When MnBa₂TeO₆ (Fm-3m) is calculated with HSE06, the highest magnetic moment on any atom is 4.25 Bohr magnetons, the saturation magnetisation μ_0M_s is 0.00 T and the energy by which FM order is favored over the best competing order is -23 meV per magnetic atom. Measurements on it find an ordered moment of 4.34 μB (for Mn, 2.1 K, neutron powder diffraction).

We ran r²SCAN on CaMn2PN4 (I-42m) and found that its highest magnetic moment on any atom is 3.45 Bohr magnetons, its saturation magnetisation μ_0M_s is 0.00 T, its magnitude of the spin polarisation P at the Fermi energy is 0.0 % and its energy by which FM order is favored over the best competing order is -135 meV per magnetic atom.

When FeCsO₂ (Pca2₁) is calculated with r2SCAN+U, the calculated Eg^dir is 3.72 eV.

When PtTe (P-6m2) is calculated with PBE, the frequency of the lowest Γ-point optical mode (negative values denote imaginary frequencies) is 60.75 cm⁻¹.

When ZnAg₂SiO₄ (Pc) is calculated with r²SCAN, the theoretical density is 5.97 g/cc, the energy relative to competing phases is 15 meV atom⁻¹ and the atomization energy per atom is 4.51 eV atom⁻¹.

We ran HSE06 on BaPb2F6 (I4/mmm) and found that its static relative permittivity is 51.0.

We ran HSEsol on Au₂CsAs (Fd-3m) and found that its average volume per atom is 41.6 Å³/atom.

We ran PBE on AlMoWNi (F-43m) (with the lattice vectors of TiWMoAl) and found that its net spin moment is 0.00 μ_B/atom.

When TaW2N2 (P63/mmc) is calculated with r²SCAN, the formation energy is -0.66 eV atom⁻¹.

We ran PBE on rock-salt SnP and found that its bulk modulus K is 72 GPa.

We ran r²SCAN on CoZnCs₂O₄ (I-4) and found that its formation energy is -1.46 eV atom⁻¹.

We ran HSE06 on NbAs₇O₁₃ (R3m) and found that its calculated Eg^dir is 5.26 eV.